CuGaTeS (Cc) was studied in SCAN+rVV10, where its volume equals 22.2 Å³/atom.

K12Zn5GeS12 (P1) was studied in HSE06 hybrid DFT, where its volume equals 27.2 Å³/atom.

the Ti-Cu compound Ti2Cu3 (#129) (+2.4% equibiaxial strain in (001)) was studied in HSE06 hybrid DFT, where its volume equals 14.1 Å³/atom. In experiments on unstrained Ti2Cu3 (P4/nmm), the volume is 13.67 Å³/atom (diffraction).

Within r2SCAN meta-GGA, CaCoRuGe2 (calcium cobalt ruthenium germanide) (#119) is found to have a volume of 17.1 Å³/atom.

the Sr-Mg-Li compound SrMg2Li6 (#71) was studied in HSE06 hybrid DFT, where its volume equals 25.9 Å³/atom.

Hf3ZrC2N2 (P4/mmm) was studied in DFT (PBEsol), where its volume equals 11.9 Å³/atom.

Within DFT (PBEsol), VCrC2 (P4/mmm) is found to have a volume of 8.5 Å³/atom.

Ga2TaTe5 (P21/c) was studied in r²SCAN+rVV10, where its volume equals 31.0 Å³/atom.